DFT results

r2SCAN run on tetragonal BeCuP (P4/nmm) finished: enthalpy of formation = -0.22 eV/atom
AM05 run on tetragonal CuY3O (P4/mbm) (remark: doubtful: it includes the strain energy of another functional's geometry) finished: enthalpy of formation = -1.19 eV/atom
r²SCAN+rVV10 run on hexagonal OsRb2O3 (P6_3/m) finished: enthalpy of formation = -1.42 eV/atom
r2SCAN run on Sc5Al (P4/mmm) finished: enthalpy of formation = -0.13 eV/atom
PBEsol run on tetragonal Zn4Cu3Ti (P4/mmm) finished: enthalpy of formation = -0.11 eV/atom
r2SCAN run on monoclinic Ti6Ag2O13 (C2/m), ISPIN = 1 finished: enthalpy of formation = -2.87 eV/atom
r2SCAN run on tetragonal AuTa (P4/nmm) finished: enthalpy of formation = -0.11 eV/atom
PBEsol run on π-SnSe finished: enthalpy of formation = -0.42 eV/atom [measured: SnSe (Pnma): formation enthalpy -91 kJ/mol (298 K, thermochemical tables)]
PET-OMat-S (machine-learned potential) run on orthorhombic Al3CuPtNi (Pmm2) finished: enthalpy of formation = -0.29 eV/atom
r2SCAN run on monoclinic Cu3Pd4Fe (C2/m) finished: enthalpy of formation = -0.07 eV/atom
r2SCAN run on LaCu3Si (I4mm) finished: enthalpy of formation = -0.35 eV/atom
r²SCAN+rVV10 run on triclinic C10H12INO6S (P1) finished: enthalpy of formation = -0.26 eV/atom